Simulation summary

With r²SCAN, we obtain for AlZnLa$_{3}$S$_{7}$ (P6$_{3}$) (remark: signs depend on the cell's orientation) a r$_{33}$ of 0.77 pm/V, a r$_{13}$ of -0.70 pm/V, a r$_{51}$ of 0.32 pm/V and a r$_{41}$ of -0.16 pm/V.
With r²SCAN, we obtain for RuSr$_{2}$O$_{5}$ (Pnma) a per-atom electron population of the occupied Ru(4d) states of 5.4, a VBM-referenced center of mass of the occupied Ru 4d partial DOS of -5.12 eV, a per-atom electron population of the occupied O(2p) states of 5.0 and a VBM-referenced center of mass of the occupied O 2p partial DOS of -2.93 eV.
Calculations on SrCaSn (Pnma) with r²SCAN yield a mean Sr Bader volume of 24.0 Å3, a mean Ca Bader volume of 17.1 Å3 and a mean Sn Bader volume of 63.9 Å3.
Calculations on CoCuAl2 (Fm-3m) with r2SCAN+rVV10 yield a density of electronic states g(E) within roughly 0.2 eV on either side of the Fermi level of 0.514 states/eV per atom and a Fermi-surface average of v$_{F}$ of 5.488 10⁵ m/s.
With r2SCAN+rVV10, we obtain for Ca$_{6}$SiBi$_{2}$ (P$\bar{6}$2m) an elastic shear modulus of 25.3 GPa, a Young's modulus E of 62.0 GPa, a ν of 0.22, a theoretical density of 4.12 g/cm^3, a hydrostatic bulk modulus of 37.5 GPa and a universal elastic anisotropy (A$_{U}$) of 0.16.
Calculations on mobile holes (h⁺) in SnSrP (P4/nmm) with r2SCAN + SOC (remark: The undoped crystal's own electrons and holes change the coefficient by 10 μV/K or more up to 10²¹ per cm³ at 300 K, up to 10²¹ at 600 K and up to 10²¹ at 900 K, and the second set's often at heavier doping and lower temperature too. Those values, of which some even have their sign reversed, hang on the overlap, and on giving electrons and holes the same relaxation time. r2SCAN can close a real gap. HSE06 gives these bands no gap) yield a Seebeck coefficient at room temperature and a carrier concentration of 1e+20 cm⁻³ of -3 μV/K and a Seebeck coefficient at room temperature and a carrier concentration of 1e+21 cm⁻³ of -5 μV/K.
Calculations on Zn$_{5}$MgTe$_{6}$ (Pmm2) with r²SCAN yield a harmonic average of the effective mass of holes over crystal directions of 0.259 m_e.
With HSE, we obtain for HfGaRbSe$_{3}$ (P2$_{1}$/m) a computed bandgap of 0.49 eV.
With r²SCAN, we obtain for PrIrIn5 (P4/mmm, No. 123) a mean Bader charge on praseodymium atoms of 1.25 e, a mean Bader charge on iridium atoms of -1.37 e and a mean Bader charge on indium atoms of 0.02 e.
With r2SCAN+U, we obtain for BaCo$_{3}$P$_{4}$O$_{14}$ (P2$_{1}$/c) a stiffness coefficient c$_{44}$ of 40.3 GPa, a stiffness coefficient c$_{55}$ of 51.3 GPa, a stiffness coefficient c$_{66}$ of 48.7 GPa, a stiffness coefficient c$_{15}$ of -3.3 GPa, a stiffness coefficient c$_{25}$ of 13.4 GPa and a stiffness coefficient c$_{35}$ of 3.5 GPa.
Calculations on AlMgZr$_{8}$ (P4/m) with HSE yield a min. optical phonon freq. at Γ (imag. as negative) of 82.62 cm-1.
When LiSiBO4 (I-4) is measured, the volume is 9.29 Å³/atom (diffraction). Calculations on LiSiBO$_{4}$ (I$\bar{4}$) with HSE yield a mean atomic volume of 9.4 Å³ per atom.
With perturbation theory (r2SCAN), we obtain for Ag2In2SeS3 (C2) a high-frequency dielectric constant used as input to AMSET of 7.0.
Calculations on CuTlF$_{5}$ (C2/c) with r²SCAN yield an E$_{hull}$ of 35 meV/atom, an energy of cohesion of 3.38 eV atom⁻¹, a theoretical density of 5.97 g/cm^3 and a formation energy with SOC of -1.878 eV atom⁻¹.
With r²SCAN, we obtain for the RbHSeO$_{3}$ (11$\bar{1}$) surface (P$\bar{1}$) a γ$_{surf}$ of 0.17 J/m2.
Calculations on Fe$_{2}$CdAsO$_{4}$ (C2/c) with r2SCAN+U yield an E$_{hull}$ of 351 meV/atom and a theoretical density of 6.27 g/cm^3.